Calculated properties

With HSE, we obtain for monoclinic ReZnLi4O6 in C2, No. 5 a computed minimum direct band gap of 1.66 eV.

With HSE, we obtain for triclinic Ba4Si2Te5Se3 in P1, No. 1 a computed minimum direct band gap of 2.18 eV, a computed Eg^SOC of 2.02 eV and a computed minimum direct band gap with spin-orbit coupling of 2.03 eV.

Calculations on tetragonal barium tritelluride in P-42_1m, No. 113 with HSE yield a computed minimum direct band gap of 1.59 eV, a computed Eg^SOC of 1.40 eV, a mass density of 6.06 g cm⁻³ and an energy above the convex hull of competing phases of 10 meV per atom.

With HSE, we obtain for monoclinic Re2Y3O10 in C2/m, No. 12 a computed minimum direct band gap of 1.47 eV.

With HSE, we obtain for monoclinic NpYLi2Cl8 in P2/m, No. 10 a computed minimum direct band gap of 3.17 eV.

Calculations on orthorhombic cupric fluoride in Pbcn, No. 60 with HSE yield a computed minimum direct band gap of 4.92 eV.

Calculations on triclinic CuEr2Ge4O12 in P-1, No. 2 with HSE (remark: 4f levels left out) yield a computed minimum direct band gap of 4.60 eV.

With r2SCAN+U, we obtain for monoclinic MoRb3F6 in P2_1/c, No. 14 a computed minimum direct band gap of 4.00 eV.

With r2SCAN+rVV10, we obtain for monoclinic PdSe2O5 in C2/c, No. 15 a computed minimum direct band gap of 1.24 eV.

Calculations on GaCr5S8 in Cm with r²SCAN yield a computed minimum direct band gap of 1.33 eV.

With HSE, we obtain for orthorhombic Au2SrGeSe4 in I222, No. 23 a computed minimum direct band gap of 1.44 eV.

With HSE, we obtain for monoclinic Rb2B2S7 in C2/c, No. 15 a computed minimum direct band gap of 3.90 eV and a computed Eg^SOC of 3.82 eV.

Calculations on monoclinic C8H14O10S2 in P2_1, No. 4 with r2SCAN+rVV10 yield a computed minimum direct band gap of 5.05 eV.

Calculations on monoclinic CuYSrS3 in P2_1/m, No. 11 with HSE yield a computed minimum direct band gap of 1.70 eV and a computed Eg^SOC of 1.69 eV.

With LC-ωPBE, we obtain for calcium ferrite-type strontium indate (on the r2SCAN structure) a computed minimum direct band gap of 8.86 eV. In the lab, it shows a band gap of 3.67 eV (orthorhombic, powder, diffuse reflectance).

Calculations on orthorhombic AuNa2Sb in Cmcm, No. 63 with HSE yield a computed minimum direct band gap of 0.72 eV, a computed Eg^SOC of 0.53 eV and a computed minimum direct band gap with spin-orbit coupling of 0.61 eV.